DFT results

Calculations on LiRhS2 (P-3m1) (+1.5% [0001]/[1-100] shear strain) with r2SCAN+D3(BJ) (remark: without LO-TO splitting) yield a highest zone-center phonon of 341 cm-1.

With r2SCAN+U, we obtain for BaCo2V2O8 (barium cobalt vanadate) (I4_1/acd) (remark: without LO-TO splitting) a highest zone-center phonon of 914 cm-1.

Calculations on SrPbMgO2ICl (Cm) with HSE06 (remark: without LO-TO splitting) yield a highest zone-center phonon of 604 cm-1.

Calculations on SrZrPd2 (P4/mmm) (under biaxial strain of -1% in the (001) plane) with PBEsol (remark: doubtful: the k-mesh, or the interpolation on it, may be too coarse; without LO-TO splitting) yield a highest zone-center phonon of 182 cm-1.

Calculations on LaYAgZn (F-43m) with PET-MAD-S 1.6 (machine-learned potential) (remark: without LO-TO splitting) yield a highest zone-center phonon of 123 cm-1.

With r²SCAN, we obtain for alpha-vanadia (Pmmn) ((100)-plane biaxial strain: +3%, cell clamped out of plane) (remark: without LO-TO splitting) a highest zone-center phonon of 1057 cm-1. Experimentally, unstrained V2O5 (layered V2O5 (PDF 41-1426), Pmmn) has a highest zone-centre phonon of 996 cm⁻¹ (powder, operando Raman spectroscopy).

Calculations on LaMgPd (P-62m) with r²SCAN (remark: without LO-TO splitting) yield a highest zone-center phonon of 264 cm-1.

With r²SCAN, we obtain for LuTa3O9 (Pnma) (remark: without LO-TO splitting) a highest zone-center phonon of 909 cm-1.

Calculations on KAgSnF6 (P312) with PBEsol (remark: without LO-TO splitting) yield a highest zone-center phonon of 534 cm-1.

Calculations on Al3PAsSb (P3m1) with PET-OMAD-S+D3(BJ) (machine-learned potential) (remark: without LO-TO splitting) yield a highest zone-center phonon of 445 cm-1.

With rVV10, we obtain for HfNAt (Pmmn) (remark: without LO-TO splitting) a highest zone-center phonon of 632 cm-1.

Calculations on Cu4SnSiS6 (Cm) (under biaxial strain of -3.6% in the (001) plane) with PET-OMat-S (machine-learned potential) (remark: without LO-TO splitting) yield a highest zone-center phonon of 528 cm-1.

Calculations on La2Pt4ZnAg3 (C222) (under biaxial strain of -2% in the (100) plane) with SevenNet-l3i5 (machine-learned potential) (remark: without LO-TO splitting) yield a highest zone-center phonon of 190 cm-1.

With MACE-MPA-0+D3(BJ) (machine-learned potential), we obtain for ordered Sr0.75Ca1.25As (C2) (+1.12% [010]/[001] shear strain) (remark: without LO-TO splitting) a highest zone-center phonon of 205 cm-1.

With HSE06, we obtain for cubic CaSiO3 perovskite (Pm-3m) (+4.5% biaxial strain in the (110) plane) (remark: without LO-TO splitting) a highest zone-center phonon of 707 cm-1.

With PET-OMat-S+D3(BJ) (machine-learned potential), we obtain for Mn2CoAl (F-43m) (under biaxial strain of +3% in the (110) plane) (remark: without LO-TO splitting) a highest zone-center phonon of 373 cm-1.

With r2SCAN+rVV10, we obtain for Ba3Sr2CaTe6 (C2/m) (remark: without LO-TO splitting) a highest zone-center phonon of 163 cm-1.

Calculations on Pb6S3SeTe2 (C2/m) with r²SCAN (remark: without LO-TO splitting) yield a highest zone-center phonon of 185 cm-1.

With PBEsol, we obtain for Hf6RuRh (I4/mmm) (remark: without LO-TO splitting) a highest zone-center phonon of 153 cm-1.

With r²SCAN, we obtain for Cu2PbTe3 (Imm2) (remark: without LO-TO splitting) a highest zone-center phonon of 171 cm-1.

With PBE0-1/3, we obtain for ordered Cd0.75Zn0.25Te (Amm2) ([100] axis strained uniaxially by +1.5%) (remark: without LO-TO splitting) a highest zone-center phonon of 163 cm-1.

With r²SCAN, we obtain for Al2GeO4 (Ama2) (remark: without LO-TO splitting) a highest zone-center phonon of 1022 cm-1.

Calculations on ordered Rb0.6Na0.4I (Immm) with r²SCAN (remark: without LO-TO splitting) yield a highest zone-center phonon of 168 cm-1.

Calculations on In7NP6 (I-4m2) with PBEsol (remark: without LO-TO splitting) yield a highest zone-center phonon of 390 cm-1.